Simulation summary

| Compound | Symmetry | Case | Theory | Volume [Å³ per atom] | measured |
|---|---|---|---|---|---|
| Zr4PdLi | P4/mmm | - | optB88-vdW | 20.5 | - |
| orthorhombic GaIr$_{2}$Ca$_{2}$ | No. 71 | - | PBEsol | 19.9 | - |
| monoclinic ordered MoSe$_{0.5}$Te$_{1.5}$ | No. 12 | - | vdW-DF-C09 | 24.1 | - |
| rhombohedral Ga$_{2}$B$_{3}$NAs$_{4}$ | No. 160 | - | r2SCAN | 15.7 | - |
| trigonal V$_{2}$AlBaO$_{8}$ | No. 164 | - | r2SCAN | 15.0 | - |
| monoclinic Pt$_{2}$Mg$_{3}$Si$_{4}$ | No. 12 | - | r2SCAN | 16.8 | - |
| tetragonal Sn$_{4}$MgSeTe$_{4}$ | No. 107 | - | r2SCAN | 30.4 | - |
| hexagonal Zr$_{2}$Hf | No. 191 | -1.5% (0001) biaxial strain | r²SCAN+SOC | 22.1 | - |
| cubic Sb$_{4}$SiSe$_{8}$ | No. 216 | - | SevenNet-0 (machine-learned potential) | 29.9 | - |
| Rh2PdZn3 | P4/mmm | - | r2SCAN | 13.5 | - |
| half-Heusler RhHfAs | No. 216 | - | SCAN | 18.0 | - |
| tetragonal PbZrHf$_{2}$O$_{8}$ | No. 82 | - | PBEsol | 11.5 | - |
| orthorhombic In$_{3}$Ta$_{5}$ | No. 65 | - | HSE06 | 19.0 | - |
| LaYO3 | R-3 | at 6 GPa | PBEsol | 14.9 | - |
| rhombohedral AlBeAsSe | No. 160 | - | r²SCAN+rVV10 | 20.1 | - |
| Fe5Al3 | Im-3m | - | PBEsol | 11.2 | - |
| cubic Tc$_{7}$U$_{4}$Si$_{6}$ | No. 229 | - | r2SCAN | 16.2 | - |
| orthorhombic Y$_{5}$Ge$_{2}$Bi$_{2}$ | No. 64 | - | r²SCAN+rVV10 | 27.0 | - |
| tetragonal Mn$_{2}$HfSb$_{2}$ | No. 139 | - | LDA | 17.9 | - |
| Heusler InCo$_{2}$Fe | - | - | r2SCAN | 13.1 | volume 11.67 Å³/atom (diffraction) |
| rhombohedral Pd$_{3}$RhAs$_{8}$ | No. 148 | - | r2SCAN | 18.1 | - |
| rhombohedral SnMn$_{3}$Nb$_{2}$ | No. 166 | - | r²SCAN+rVV10 | 15.5 | - |
| tetragonal Ga$_{2}$Pd$_{5}$Y | No. 139 | - | r2SCAN | 15.8 | - |
| H4Pb2CuO4Br2 | P4mm | - | PBEsol | 15.3 | - |